We ran r2SCAN meta-GGA on Ti3RhN (Cmcm) and found that its energy above hull is 0.0 meV/atom, its cohesive energy is 6.06 eV/atom, its states at Fermi level is 0.40 per eV per atom, its unenhanced Sommerfeld coefficient is 4.75 mJ/(mol K²) and its density is 6.47 g/cm³. We ran r2SCAN meta-GGA on orthorhombic Cu₂SF (Imma) and found that its energy above hull is 81 meV/atom, its cohesive energy is 3.68 eV/atom, its states at Fermi level is 0.45 per eV per atom, its unenhanced Sommerfeld coefficient is 4.24 mJ/(mol K²) and its density is 5.33 g/cm³. We ran r2SCAN meta-GGA on orthorhombic Ti₃MoGa (Cmcm) and found that its energy above hull is 41 meV/atom, its cohesive energy is 4.80 eV/atom, its states at Fermi level is 0.91 per eV per atom, its unenhanced Sommerfeld coefficient is 10.70 mJ/(mol K²) and its density is 6.46 g/cm³. We ran r2SCAN meta-GGA on Ta5Nb4Rh (P4/mmm) and found that its energy above hull is 54 meV/atom, its cohesive energy is 7.21 eV/atom, its states at Fermi level is 1.09 per eV per atom, its unenhanced Sommerfeld coefficient is 25.6 mJ/(mol K²), its density is 13.04 g/cm³ and its formation energy with spin-orbit coupling is -0.116 eV/atom. When tetragonal Ba₂MgZn₃Sn₄ (P4̄m2) is calculated with r2SCAN meta-GGA, the energy above hull is 8 meV/atom, the cohesive energy is 2.82 eV/atom, the states at Fermi level is 0.23 per eV per atom, the unenhanced Sommerfeld coefficient is 5.4 mJ/(mol K²), the density is 6.10 g/cm³ and the formation energy with spin-orbit coupling is -0.497 eV/atom. We ran r2SCAN meta-GGA on MgMnSb (Pnma) and found that its energy above hull is 62 meV/atom, its cohesive energy is 2.78 eV/atom, its states at Fermi level is 0.46 per eV per atom, its unenhanced Sommerfeld coefficient is 3.27 mJ/(mol K²), its density is 5.29 g/cm³ and its formation energy with spin-orbit coupling is -0.283 eV/atom. We ran r2SCAN meta-GGA on BaMg2InSi (I4mm) and found that its energy above hull is 11 meV/atom, its cohesive energy is 2.91 eV/atom, its states at Fermi level is 0.29 per eV per atom, its unenhanced Sommerfeld coefficient is 3.40 mJ/(mol K²) and its density is 4.08 g/cm³. We ran r2SCAN meta-GGA on hexagonal Sc₂C (P6₃/mmc) and found that its energy above hull is 46 meV/atom, its states at Fermi level is 0.45 per eV per atom, its unenhanced Sommerfeld coefficient is 3.15 mJ/(mol K²) and its density is 3.13 g/cm³. When hexagonal La₂Ni₃Ga (P6₃/mmc) is calculated with r2SCAN meta-GGA, the energy above hull is 57 meV/atom, the cohesive energy is 4.50 eV/atom, the states at Fermi level is 0.80 per eV per atom, the unenhanced Sommerfeld coefficient is 11.28 mJ/(mol K²) and the density is 7.16 g/cm³. When La2Pd6B (P-3m1) is calculated with r2SCAN meta-GGA, the energy above hull is 51 meV/atom, the cohesive energy is 5.02 eV/atom, the states at Fermi level is 0.23 per eV per atom, the unenhanced Sommerfeld coefficient is 4.86 mJ/(mol K²) and the density is 9.64 g/cm³. We ran r2SCAN meta-GGA on tetragonal SrNiSn (P4/nmm) and found that its energy above hull is 90 meV/atom, its cohesive energy is 3.68 eV/atom, its states at Fermi level is 0.83 per eV per atom, its unenhanced Sommerfeld coefficient is 5.88 mJ/(mol K²), its density is 5.85 g/cm³ and its formation energy with spin-orbit coupling is -0.441 eV/atom. We ran r2SCAN+rVV10 on orthorhombic Mg₆BiSb (Amm2) and found that its energy above hull is 159 meV/atom, its cohesive energy is 2.12 eV/atom, its states at Fermi level is 0.49 per eV per atom, its unenhanced Sommerfeld coefficient is 9.20 mJ/(mol K²), its density is 4.02 g/cm³ and its formation energy with spin-orbit coupling is -0.083 eV/atom. When W3Al2Si4 (C2) is calculated with r2SCAN meta-GGA, the energy above hull is 0.0 meV/atom, the cohesive energy is 5.80 eV/atom, the states at Fermi level is 0.37 per eV per atom, the unenhanced Sommerfeld coefficient is 7.92 mJ/(mol K²), the density is 9.54 g/cm³ and the formation energy with spin-orbit coupling is -0.253 eV/atom. When cubic Sr₄MnFe₃O₁₂ (Im3̄m) is calculated with r2SCAN+U, the energy above hull is 13 meV/atom, the states at Fermi level is 0.16 per eV per atom, the unenhanced Sommerfeld coefficient is 7.4 mJ/(mol K²) and the density is 5.59 g/cm³. When monoclinic PtAl (C2/m) is calculated with r2SCAN meta-GGA, the energy above hull is 76 meV/atom, the cohesive energy is 5.67 eV/atom, the states at Fermi level is 0.18 per eV per atom, the unenhanced Sommerfeld coefficient is 0.82 mJ/(mol K²), the density is 12.62 g/cm³ and the formation energy with spin-orbit coupling is -1.004 eV/atom. When PtAl (P213) is measured, the Sommerfeld coefficient is 0.86 mJ/(mol K²) (roughly, at low temperatures, from the heat capacity, on a single crystal) and the formation enthalpy is -199.9 kJ/mol, or -1.036 eV/atom (quoted from the de Boer and Pretorius compilations). When PtAl (P213) is measured, the density is 12.8 g/cm³ (X-ray). When monoclinic Ag₂Au₃Zn₂ (C2/m) is calculated with r2SCAN meta-GGA, the energy above hull is 43 meV/atom, the cohesive energy is 2.83 eV/atom, the states at Fermi level is 0.24 per eV per atom, the unenhanced Sommerfeld coefficient is 3.99 mJ/(mol K²), the density is 13.48 g/cm³ and the formation energy with spin-orbit coupling is -0.126 eV/atom. We ran r2SCAN meta-GGA on hexagonal ThAg₂ (P6/mmm) and found that its energy above hull is 0.0 meV/atom, its cohesive energy is 4.05 eV/atom, its states at Fermi level is 0.46 per eV per atom, its unenhanced Sommerfeld coefficient is 3.24 mJ/(mol K²), its density is 10.83 g/cm³ and its formation energy with spin-orbit coupling is -0.156 eV/atom. We ran r2SCAN meta-GGA on monoclinic V₂RuPd₆ (C2/m) and found that its energy above hull is 61 meV/atom, its cohesive energy is 4.66 eV/atom, its states at Fermi level is 0.90 per eV per atom, its unenhanced Sommerfeld coefficient is 19.17 mJ/(mol K²) and its density is 10.72 g/cm³. When Mg4Ga2N (I41/amd) is calculated with r2SCAN meta-GGA, the energy above hull is 0.0 meV/atom, the cohesive energy is 2.91 eV/atom, the states at Fermi level is 0.11 per eV per atom, the unenhanced Sommerfeld coefficient is 1.82 mJ/(mol K²) and the density is 3.69 g/cm³. When tetragonal Ca₂Rh₅InGe₂ (P4/mbm) is calculated with r2SCAN meta-GGA, the energy above hull is 0.0 meV/atom, the cohesive energy is 4.84 eV/atom, the states at Fermi level is 0.36 per eV per atom, the unenhanced Sommerfeld coefficient is 8.5 mJ/(mol K²) and the density is 8.30 g/cm³. When tetragonal Pd₅AgGa (P4/mmm) is calculated with r2SCAN meta-GGA, the energy above hull is 80 meV/atom, the cohesive energy is 3.98 eV/atom, the states at Fermi level is 0.55 per eV per atom, the unenhanced Sommerfeld coefficient is 9.10 mJ/(mol K²) and the density is 10.6 g/cm³. We ran r2SCAN meta-GGA on tetragonal Pd₇AuGe₂ (I4/mmm) and found that its energy above hull is 26 meV/atom, its cohesive energy is 4.34 eV/atom, its states at Fermi level is 0.35 per eV per atom, its unenhanced Sommerfeld coefficient is 8.2 mJ/(mol K²), its density is 11.26 g/cm³ and its formation energy with spin-orbit coupling is -0.347 eV/atom. When cubic MnRuIrGa (F4̄3m) is calculated with r2SCAN meta-GGA, the energy above hull is 0.0 meV/atom, the cohesive energy is 5.32 eV/atom, the states at Fermi level is 0.51 per eV per atom, the unenhanced Sommerfeld coefficient is 4.80 mJ/(mol K²), the density is 12.82 g/cm³ and the formation energy with spin-orbit coupling is -0.444 eV/atom. When tetragonal EuAl₄ (I4/mmm) is calculated with r2SCAN meta-GGA, the energy above hull is 0.0 meV/atom, the cohesive energy is 3.63 eV/atom, the states at Fermi level is 0.31 per eV per atom, the unenhanced Sommerfeld coefficient is 3.60 mJ/(mol K²) and the density is 4.11 g/cm³. Experimentally, it has a density of 3.997 g/cm³ (X-ray density).